Calculated properties

r²SCAN+U ΔSCF, scaled to measurement predicts that triclinic AlGa3Sr4Li4N8 [P-1] has an estimated energy of Ce³⁺'s lowest 4f-5d absorption of 1.83 eV.
r²SCAN+U ΔSCF, scaled to measurement gives β-Gd2B4O9 an estimated energy of Ce³⁺'s lowest 4f-5d absorption of 4.06 eV.
r²SCAN+U ΔSCF, scaled to measurement predicts that Li4Ba2CaSi2N6 [C2/m] has an estimated energy of Ce³⁺'s lowest 4f-5d absorption of 2.21 eV.
PBEsol ΔSCF, scaled to measurement gives monoclinic CaSr2Li4Ge2N6 [Cm] an estimated energy of Ce³⁺'s lowest 4f-5d absorption of 1.96 eV.
r²SCAN+U ΔSCF, scaled to measurement predicts that cubic CaBaLiRbH6 [F-43m] (remark: in a strongly distorted host) has an estimated energy of Ce³⁺'s lowest 4f-5d absorption of 2.15 eV.
r²SCAN+U ΔSCF, scaled to measurement gives orthorhombic GdLaO3 [Pnma] an estimated energy of Ce³⁺'s lowest 4f-5d absorption of 3.69 eV.